We ran HSE06 hybrid DFT on AlTi4O2S (P-6m2, #187) (remark: without LO-TO splitting) and found that its ω_max(Γ) is 483 cm^-1.

When Al3GaInP5 (Imm2, #44) (under biaxial strain of -0.5% in the (001) plane) is calculated with DFT (PBEsol) (remark: without LO-TO splitting), the ω_max(Γ) is 464 cm^-1.

We ran r2SCAN meta-GGA on SnGe2Si (I-42d, #122) (remark: without LO-TO splitting) and found that its ω_max(Γ) is 391 cm^-1.

We ran r2SCAN+rVV10 on CuCrP2S6 (P21/c) (remark: without LO-TO splitting) and found that its ω_max(Γ) is 612 cm^-1.

We ran PET-OMat-S (machine-learned potential) on Fe3NiS6 (R-3) (remark: without LO-TO splitting) and found that its ω_max(Γ) is 332 cm^-1.

We ran DFT-LDA on Cu3Au-type Ir3Ti (remark: without LO-TO splitting) and found that its ω_max(Γ) is 217 cm^-1.

When NiPdF6 (R-3, #148) is calculated with DFT (PBEsol) (remark: without LO-TO splitting), the ω_max(Γ) is 553 cm^-1.

We ran PET-OMAD-S (machine-learned potential) on MoNbCN (R3m, #160) (under 5 GPa) (remark: without LO-TO splitting) and found that its ω_max(Γ) is 710 cm^-1.

We ran DFT (PBEsol) on Pd6Se (R-3m, #166) (remark: without LO-TO splitting) and found that its ω_max(Γ) is 229 cm^-1.

We ran r2SCAN meta-GGA on ZnAuCuSiSe4 (I-4, #82) (remark: without LO-TO splitting) and found that its ω_max(Γ) is 376 cm^-1.

When Ca3Mo2O7 (Cc) is calculated with r2SCAN+U (remark: without LO-TO splitting), the ω_max(Γ) is 741 cm^-1.

We ran r2SCAN+D3(BJ) on PtNa2I6 (R-3, #148) (-1.5% strain applied along the [11-20] axis) (remark: without LO-TO splitting) and found that its ω_max(Γ) is 178 cm^-1.

When 4H-SnSe2 is calculated with r2SCAN+rVV10 (remark: without LO-TO splitting), the ω_max(Γ) is 259 cm^-1.

We ran PET-OMAD-S+D3(BJ) (machine-learned potential) on In5NP4 (R3m, #160) (remark: without LO-TO splitting) and found that its ω_max(Γ) is 514 cm^-1.

When TaMn4Pt (F-43m) is calculated with DFT (PBEsol) (remark: without LO-TO splitting), the ω_max(Γ) is 354 cm^-1.

When AlIn4PAs4 (Imm2, #44) (under 1.5 GPa) is calculated with HSE06 hybrid DFT (remark: without LO-TO splitting), the ω_max(Γ) is 364 cm^-1.

When C12H16F6N2O4V2 (P-1, #2) is calculated with r2SCAN+rVV10 (remark: without LO-TO splitting), the ω_max(Γ) is 3492 cm^-1.

We ran PET-MAD-S 1.6 (machine-learned potential) on LaSrSi3 (Cmcm, #63) (remark: without LO-TO splitting) and found that its ω_max(Γ) is 425 cm^-1.

When CoSiF6 (R-3) is calculated with r2SCAN+U (remark: without LO-TO splitting), the ω_max(Γ) is 705 cm^-1.

We ran HSE06+D3(BJ) on FeS (P4/nmm) (-1% uniaxial strain along [100]) (remark: without LO-TO splitting) and found that its ω_max(Γ) is 464 cm^-1.

We ran r2SCAN meta-GGA on SrSiO3 (Pna21, #33) (remark: without LO-TO splitting) and found that its ω_max(Γ) is 1058 cm^-1.

When Ag2Y3 (Cmmm, #65) is calculated with PET-OMAD-S (machine-learned potential) (remark: without LO-TO splitting), the ω_max(Γ) is 159 cm^-1.

We ran DFT-LDA on CdO (P63mc, #186) (remark: without LO-TO splitting) and found that its ω_max(Γ) is 472 cm^-1. When CdO (rocksalt, Fm-3m) is measured, the highest zone-centre phonon is 262 cm⁻¹ (infrared measurements).

We ran PET-OMat-S (machine-learned potential) on B4P3Sb (P3m1) (+1% uniaxial strain along [1-100], other dimensions held) (remark: without LO-TO splitting) and found that its ω_max(Γ) is 757 cm^-1.

When Rh2Re (Cmcm, #63) is calculated with PET-OMat-S (machine-learned potential) (remark: without LO-TO splitting), the ω_max(Γ) is 255 cm^-1.

When M'-TaGdO4 is calculated with PET-OMat-S (machine-learned potential) (remark: without LO-TO splitting), the ω_max(Γ) is 780 cm^-1.

When ZnCdK2F6 (Fm-3m, #225) is calculated with PET-MAD-S 1.6 (machine-learned potential) (remark: without LO-TO splitting), the ω_max(Γ) is 533 cm^-1.

We ran r2SCAN meta-GGA on IrBa2O5 (Pnma, #62) (remark: without LO-TO splitting) and found that its ω_max(Γ) is 737 cm^-1.

When AgHg4Br5 (Imm2) is calculated with r2SCANh (remark: without LO-TO splitting), the ω_max(Γ) is 204 cm^-1.

When Ga3AlPAs3 (Amm2) (+1.5% biaxial strain in the (001) plane, other dimensions held) is calculated with r2SCAN meta-GGA (remark: without LO-TO splitting), the ω_max(Γ) is 367 cm^-1.

When Al2GaInN4 (C2/m, #12) (under 12 GPa) is calculated with MACE-MPA-0 (machine-learned potential) (remark: without LO-TO splitting), the ω_max(Γ) is 707 cm^-1.

When Zn2Mg3Te5 (I-4m2) is calculated with DFT (PBEsol) (remark: without LO-TO splitting), the ω_max(Γ) is 295 cm^-1.